Calculated properties

trigonal Ni3CuAl2 in P3m1, #156 by DFT-PBEsol => bulk modulus B0 152 GPa
bixbyite Sc2O3 by DFT (r2SCAN) => bulk modulus B0 182 GPa [measured: bulk modulus 198 GPa (single crystal, equation of state)]